1. ZrRe2 [Fd-3m]: r2SCAN with the coupling to phonons electronic heat capacity coefficient γ<sub>el</sub> (r2SCAN functional) 18.93 mJ/(mol K²) [experiment: ZrRe2 (P63/mmc): Sommerfeld coefficient = 12.9 mJ/(mol K²) (at low temperatures, from the heat capacity, on a polycrystal)]